First-principles data

formula  space group  case  functional  result  lab value
FeGa₂Ni₅  I4/mmm  -  PBEsol+DMFT  calculated E_gap 0.00 eV  -
ullmannite-type IrSbSe  P213  temperature: 300, mass of: Ir, mass: 102.9  Boltzmann equation in r2SCAN+rVV10, with Ir's mass set to 102.9  relative coherence contribution to the lattice thermal conductivity at room temperature (BTE, r2SCAN, one element's mass changed) 0.55 %; r2SCAN BTE 4ph share of heat-carrying phonon scattering at room temperature with mass substitution on one element 2.9 %; phonon MFP at 50% κL accumulation at room temperature from the r2SCAN BTE with the atomic mass of one element modified 105.6 nm; κph,a (300 K, r2SCAN BTE, modified mass for one atomic species) 20.78 W m-1 K-1; b-axis lattice thermal conductivity at room temperature (BTE, r2SCAN) with the atomic mass of one element changed 20.78 W m-1 K-1; r²SCAN Boltzmann transport lattice thermal conductivity κ_lat along c at room temperature with an artificial mass for one element 20.78 W m-1 K-1  -
BNi₄Pr  P6/mmm  V_Pr⁰, 1b site (0, 0, 0.5), under Pr-rich conditions  DFT-r2SCAN  ΔEf 2.66 eV  -
C36 TaCo2  P63/mmc  -  DFT-r2SCAN  density ρ 12.91 g/cm³; E_hull (compound itself excluded from the hull) 47 meV/atom; cohesive energy per atom 5.86 eV atom⁻¹; density of states at the Fermi level 1.24 per eV per atom  TaCo2 (α, MgZn2 type, P63/mmc): density = 12.73 g/cm³ (X-ray density, X-ray diffraction)
ordered TiI₁.₅Cl₁.₅  Pm  -  r2SCAN+U+rVV10  magnitude of ms(Ti) with SOC 0.78 Bohr magnetons  -
As₂MnO₇  P2₁  -  r2SCAN+U  pressure derivative of the band gap 87.7 meV/GPa; calculated V(dE_g/dV) -5.11 eV; calculated V(∂Eg^dir/∂V) -5.43 eV; d ln M/d ln V 0.20; bulk modulus 58.3 GPa  -
AgPRb₂S₄  P1̄  -  HSE06+D3  cell volume per atom 25.7 Å³ per atom  -
γ-yttrium pyrosilicate  -  V_Si⁰, at the Si-rich extreme  DFT-r2SCAN  change in total magnetic moment 0.0 Bohr magnetons  -
monocalcium aluminate  Cmcm  -  DFT-r2SCAN  cell volume per atom 9.5 Å³ per atom  CaAl2O4 (P21/c): volume = 12.76 Å³/atom (diffraction)
ordered Ba₀.₂₅Sr₀.₇₅Po  Pm3̄m  -  DFT-HSE06  calculated E_gap 2.18 eV  -
Ba₃O₉Ti₂Zr  Amm2  -  DFT-r2SCAN  d_max from Zr to its first coordination shell 2.127 angstrom  -
Sc₂Zn₃Zr  P4/mmm  -  DFT-r2SCAN  interband contribution to ε2 at 3 eV 15; interband contribution to ε2 at 5 eV 5.8  -
carbon disulphide  Cmce  +4.5% (010) biaxial strain  HSE06+BSE  lowest direct exciton binding energy 3.104 eV; excitation energy of the lowest-lying bright excitonic state 3.458 eV  -
As₁₇Nb₂₄S₁₀  Cm  -  DFT-r2SCAN  density ρ 7.01 g/cm³; E_hull (compound itself excluded from the hull) 33 meV/atom; cohesive energy per atom 5.50 eV atom⁻¹; density of states at the Fermi level 0.21 per eV per atom  -
Cs3Li2GaMo4O16  I-42d  -  DFT-r2SCAN  calculated smallest valence-to-conduction band separation at the same k-point 4.64 eV  -
K₃Nb₂O₈Sc  P3̄m1  -  r2SCAN shifted to the HSE06 gap  n(E ⊥ c) at 589 nm 1.82; refractive index n in the crystallographic c direction at λ = 589 nm 1.90  -